rutile-type silica, -2% uniaxial strain parallel to [110]
functional: BKS (force field)
atomic volume: 7.5 Å³/atom
experiment: unstrained SiO2 (P42/mnm): volume = 7.77 Å³/atom (300 K, diffraction)

D022 hafnium trialuminide
functional: PBE
density of states within about 0.2 eV of the Fermi energy: 0.322 states/eV per atom
average Fermi velocity: 6.460 10⁵ m/s

TlCu$_{5}$Se$_{3}$ in No. 11
functional: r2SCAN
total magnetic moment per atom: 0.00 μB/atom

Ti2CrN3 in Immm
functional: PBEsol
total magnetic moment per atom: 0.31 μB/atom

PrNi$_{2}$Ge$_{2}$ in No. 139
functional: r2SCAN
crystallographic density D$_{x}$: 7.94 g/cc
E$_{hull}$ (compound itself excluded from the hull): -47 meV/atom
N(E$_{F}$): 0.69 per eV per atom

Mg$_{5}$CdAs in No. 123
functional: r²SCAN+rVV10, from the optical spectrum
plasma frequency of the Drude term: 5.51 eV

β-tin in No. 141, external pressure of 4.5 GPa
functional: GFN1-xTB (tight binding)
softest optical mode frequency at q = 0 (negative if unstable): -52.58 cm-1

Cs$_{4}$Te in No. 221
functional: PBE
crystallographic density D$_{x}$: 2.48 g/cc
E$_{hull}$ (compound itself excluded from the hull): 89 meV/atom
crystal binding energy relative to isolated atoms: 1.59 eV atom⁻¹
N(E$_{F}$): 0.38 per eV per atom

TaNb$_{3}$N$_{4}$ in No. 25
functional: r2SCAN
density of states within about 0.4 eV of the Fermi energy: 0.180 states/eV per atom

Sb2S3 in P21/m
functional: PBEsol
atomic volume: 24.0 Å³/atom
experiment: Sb2S3 (Pnma): volume = 24.25 Å³/atom (diffraction)

GeSi$_{2}$O$_{6}$ in No. 5, -1% uniaxial strain parallel to [100]
functional: PBE
calculated band gap: 4.44 eV

InAl2P2As in I-4m2
functional: mBJ
reciprocal of the direction-averaged inverse hole effective mass: 0.332 m₀

ZrNbS$_{6}$ in No. 6, wavelength: 633, thickness: 10
functional: r2SCAN
CIELAB b*: -5
chroma C*: 5
solar absorptance of a flat surface: 74 %
visible light transmittance of a film 10 nm thick: 74 %
spectral bandwidth of optical hyperbolicity: 0.67 eV
polarization contrast in reflectance at 633 nm: 3 points

rock-salt CaTe in Fm-3m, -1% biaxial strain in the (111) plane
functional: TPSS
atomic volume: 32.2 Å³/atom
experiment: unstrained CaTe (Fm-3m): volume = 31.93 Å³/atom (diffraction)

AlB2-type tantalum diboride in No. 191
functional: PBEsol
unit-cell parameter a: 3.085 Å
lattice parameter c: 3.286 Å
crystallographic density D$_{x}$: 12.42 g/cc
average nearest-neighbor distance: 1.995 Å
experiment: a = 3.09, c = 3.28 Å (C32), density = 12.6 g/cm³ (AlB2 type, X-ray)

La$_{2}$OSeF$_{2}$ in No. 166
functional: r²SCAN+rVV10
atomic volume: 18.3 Å³/atom